Computed values

crystal, space group, method, RPA atomic volume [Å³ per atom], measured
RaSrAt4, "P2_1/m, no. 11", the RPA on the volume (on PBEsol's orbitals), 44.30, -
Cs2HgSnTe4, "I-42m, no. 121", the RPA on the volume (on PBEsol's orbitals), 38.56, -
K3BAs2, C2/c, the RPA on the volume (on PBEsol's orbitals), 30.92, -
sodium peroxide (Na2O2), "P6_3/mmc, no. 194", the RPA on the volume (on PBEsol's orbitals), 12.47, Na2O2 (P-62m): volume 12.48 Å³/atom (diffraction)
chalcopyrite copper gallium telluride, -, the RPA on the volume (on PBEsol's orbitals), 27.20, -
Cs3Ba2SbBr4, "R-3m, no. 166", the RPA on the volume (on PBEsol's orbitals), 44.64, -
SrAl2Se4, "Cccm, no. 66", the RPA on the volume (on PBEsol's orbitals), 26.59, -
Ba2OTe, "P4/nmm, no. 129", the RPA on the volume (on PBEsol's orbitals), 31.76, "volume 31.49 Å³/atom (200 K, diffraction)"
Na6(C2)(CN2)2, "C2/m, no. 12", the RPA on the volume (on PBEsol's orbitals), 13.53, -
NaAlS2, "R-3m, no. 166", the RPA on the volume (on PBEsol's orbitals), 17.79, -